First-principles data

BiCuF6 [Fm-3m]; HSE; calculated least direct gap: 1.71 eV; calculated band gap with spin-orbit coupling: 1.63 eV
monoclinic Ce1 Na2 O4 Y1 [P2/m]; HSE; calculated least direct gap: 2.93 eV
monoclinic F2 O4 Pb2 Se1 [C2/c]; HSE; calculated least direct gap: 4.86 eV; calculated band gap with spin-orbit coupling: 4.41 eV; calculated least direct gap with spin-orbit coupling: 4.57 eV
rhombohedral Ag1 As1 Cl6 K2 [R-3]; HSE; calculated least direct gap: 3.38 eV; calculated band gap with spin-orbit coupling: 2.43 eV
CdSbAsO6 [P-31c]; HSE; calculated least direct gap: 3.86 eV; calculated band gap with spin-orbit coupling: 3.75 eV; calculated least direct gap with spin-orbit coupling: 3.85 eV
monoclinic Ca1 Fe1 Mg1 O6 Pr1 [P21]; HSE (remark: 4f levels left out); calculated least direct gap: 2.64 eV
RbGdSe2 [P63/mmc]; HSE; calculated least direct gap: 2.79 eV
cubic Cd1 Cl6 K2 V1 [Fm-3m]; HSE; calculated least direct gap: 2.94 eV
monoclinic B12 Gd1 H12 [Cc]; HSE; calculated least direct gap: 0.89 eV
orthorhombic Ba3 Ca4 Sn4 [Immm]; HSE; calculated least direct gap: 0.47 eV; calculated band gap with spin-orbit coupling: 0.33 eV; calculated least direct gap with spin-orbit coupling: 0.42 eV
K2NiF4-type Ba2ZrS4; HSE; calculated least direct gap: 1.52 eV; calculated band gap with spin-orbit coupling: 1.35 eV
GaSnF4 [C2/m]; HSE; calculated least direct gap: 4.67 eV; calculated band gap with spin-orbit coupling: 4.46 eV; calculated least direct gap with spin-orbit coupling: 4.65 eV
trigonal In3 Li2 Na1 S3 Se3 [P31m]; r2SCAN+rVV10; calculated least direct gap: 2.09 eV
orthorhombic Ga1 Li5 O4 [Pmmn]; HSE; calculated least direct gap: 5.77 eV; calculated band gap with spin-orbit coupling: 5.77 eV
tetragonal I3 Na1 O8 [P-4]; HSE; calculated least direct gap: 4.72 eV; calculated band gap with spin-orbit coupling: 4.57 eV; calculated least direct gap with spin-orbit coupling: 4.62 eV
cubic Cu2 O1 [Fd-3m]; GW (G0W0@r2SCAN); calculated least direct gap: 3.11 eV; quasiparticle weight at valence top: 0.69; quasiparticle weight at conduction bottom: 0.73; calculated band gap with spin-orbit coupling: 3.04 eV; calculated least direct gap with spin-orbit coupling: 3.04 eV; vs measured: Cu2 O1 (Pn-3m): band gap = 2.1 eV (298 K); Cu2 O1 (cuprite, Pn-3m): band gap = 2.17 eV